Simulation summary

Ba2Se6Y3 (space group C2/m) | r²SCAN+rVV10 | E above hull: 31 meV per atom | E_coh per atom: 5.32 eV atom⁻¹ | electronic density of states at the Fermi level N(E_F): 0.27 per eV per atom | unrenormalised electronic heat capacity coefficient: 6.9 mJ/(mol K²) | mass density: 5.01 g/cm^3
AuGa12La4 (space group Im-3m) | r2SCAN | E above hull: 95 meV per atom | E_coh per atom: 3.73 eV atom⁻¹ | electronic density of states at the Fermi level N(E_F): 0.33 per eV per atom | unrenormalised electronic heat capacity coefficient: 13.3 mJ/(mol K²) | mass density: 7.42 g/cm^3 | heat of formation with spin-orbit effects included: -0.603 eV atom⁻¹
GaHf2N (space group P63/mmc) | r2SCAN | E above hull: 46 meV per atom | E_coh per atom: 6.30 eV atom⁻¹ | electronic density of states at the Fermi level N(E_F): 0.29 per eV per atom | unrenormalised electronic heat capacity coefficient: 2.72 mJ/(mol K²) | mass density: 11.9 g/cm^3 | heat of formation with spin-orbit effects included: -1.216 eV atom⁻¹
MgCo2P2 (space group I4/mmm) | r2SCAN | E above hull: 24 meV per atom | E_coh per atom: 4.17 eV atom⁻¹ | electronic density of states at the Fermi level N(E_F): 0.33 per eV per atom | unrenormalised electronic heat capacity coefficient: 3.85 mJ/(mol K²) | mass density: 5.34 g/cm^3
amorphous Mo33Ta8W59 | r2SCAN (remark: a learned potential made the glass; some cells are partly ordered) | vibrational entropy at 300 K: 4.40 k_B per atom | zero-point energy: 27.3 meV per atom
In7PdSr2 (space group P-4m2) | r2SCAN | E above hull: 71 meV per atom | E_coh per atom: 2.91 eV atom⁻¹ | electronic density of states at the Fermi level N(E_F): 0.36 per eV per atom | unrenormalised electronic heat capacity coefficient: 8.4 mJ/(mol K²) | mass density: 6.58 g/cm^3
Mn2MoPt (space group P4/mmm) | PBEsol+DMFT | electronic heat capacity coefficient: 30.604 mJ/(mol K²)
LaTe3 (space group Cmcm) | PBEsol+SOC | superconducting energy gap: 0.11 meV | superconducting London penetration depth: 44 nm | coherence length: 1700 nm | phonon-enhanced Sommerfeld coefficient: 3.1 mJ/(K² mol of formula units) | electronic density of states N(E_F) for both spin directions: 0.22 per eV per atom | ħω_p: 5.4 eV [expt.: Sommerfeld coefficient 1.1 mJ/(mol K²) (with the Fermi surface partly gapped by charge-density waves, from 1.9 to 3.7 K, from the heat capacity, on a single crystal)]